GaP grown in a hydrogen ambient (10^−1.5 bar, 800 °C, anion share 0.9) with Zn at a doping level of 10^18.3 cm⁻³ and given a post-growth anneal at 625 °C | VASP (PBEsol) (remark: in holes, at the solubility limit) | doping limit in cm⁻³ (log10): 19.69
lead orthosilicate in P21 | DFT (PBE) | net spin moment: 0.00 Bohr magnetons per atom
strontium bromide in Fm-3m, in the SrCl2 lattice | DFT-LDA | theoretical smallest valence-to-conduction band gap at the same k-point: 3.817 eV
BaBi3 in Pm-3m | DFT-LDA | theoretical band-gap energy: 0.00 eV
MgZnO2 in Cm | rigid-ion Morse (force field) | enthalpy of mixing ΔH_mix from the P63mc end members ZnO and MgO: 0.173 meV per atom
NbVC2 in P-6m2 | DFT (PBEsol) | heat of formation: -0.34 eV/atom
PtScTe4 in P-3m1, element: Te | r²SCAN, with a core hole | average Te 3d5/2 core-electron binding energy (CEBE) in the core-hole approach: 572.08 eV | range of Te 3d5/2 core-level binding energies across sites: 1.29 eV
BS in Pnnm | r²SCAN+rVV10 | mean atomic volume: 12.9 Å³/atom
Li2ZnO2 in I4/mmm, spin-restricted | r2SCAN meta-GGA | density ρ: 3.58 g/cc | energy of cohesion: 3.72 eV/atom
Hf2NiRh4Pt in P4/mmm | r2SCAN meta-GGA | highest magnetic moment on any atom: 0.56 μB | μ_0M_s: 0.00 T | abs((N_↑ − N_↓)/(N_↑ + N_↓)) at E_F: 0.0 % | ferromagnetic stabilization energy relative to the lowest competing magnetic order: -11 meV per magnetic atom
TaO2(ClO2) in P21 | r²SCAN+rVV10 (remark: without LO-TO splitting) | ω_max(Γ): 958 cm-1
LaPt3O6 in Cmmm | r2SCAN meta-GGA (remark: the magnetic order is undecided) | highest magnetic moment on any atom: 0.08 μB | μ_0M_s: 0.03 T | abs((N_↑ − N_↓)/(N_↑ + N_↓)) at E_F: 27 % | ferromagnetic stabilization energy relative to the lowest competing magnetic order: 2.7 meV per magnetic atom
wurtzite gallium(III) nitride in P63mc | DFT (PBEsol) (remark: without LO-TO splitting) | ω_max(Γ): 677 cm-1 [experiment: highest zone-centre phonon 692 cm⁻¹ (300 K, inelastic x-ray scattering)]
LiCd2Bi in P4/mmm | r2SCAN meta-GGA | ρ(300 K): 15.6 μΩ cm
HfZn2 in Fd-3m, in the HfW2 lattice | DFT (PBEsol) | mean distance to the closest neighbouring atom: 2.820 Å | avg. NN distance at the Zn site (6 neighbors): 2.667 Å
LiCa3N in Pm-3m | r2SCAN meta-GGA | electrical resistivity of a square nanowire 8 nm wide at 300 K (r2SCAN): 28.6 μΩ cm
Ag2InGa in P4/mmm | r2SCAN meta-GGA | heat of formation: 0.05 eV/atom
InGaP2 in P3m1 | PET-OMAD-S (machine-learned potential) | heat of formation: -0.27 eV/atom
Pr3Zn11 in Immm | DFT (PBE) | heat of formation: -0.33 eV/atom
Al2Ir in P4/mmm | DFT-LDA | mean atomic volume: 16.5 Å³/atom
Ba3SrNb2O9 in P-3m1 | r2SCAN meta-GGA | heat of formation: -3.18 eV/atom
Zr5Ti9S28 in C2/m | r²SCAN, of the electrons alone, at long wavelengths | birefringence: 1.313 | refractive index: 3.470
YFeCoGe2 in I-4m2, double counting: fixed, kelvin: 600 | PBEsol+DMFT at 600 K with a fixed double counting, paramagnetic | band gap of the paramagnetic state from DMFT: 0.0 eV | DMFT quasiparticle mass enhancement m*/m_b: 2.1 | DMFT Sommerfeld coefficient per mole of formula units: 25.3 mJ/(mol K²) | DMFT long-time local moment along one axis in the paramagnetic state, maximum over sites: 1.2 μB | largest DMFT instantaneous local moment m_inst along the spin quantisation axis: 2.08 μB
GaScIn2N4 in R-3m | DFT (PBEsol) | effective mass of electrons: 0.29 mₑ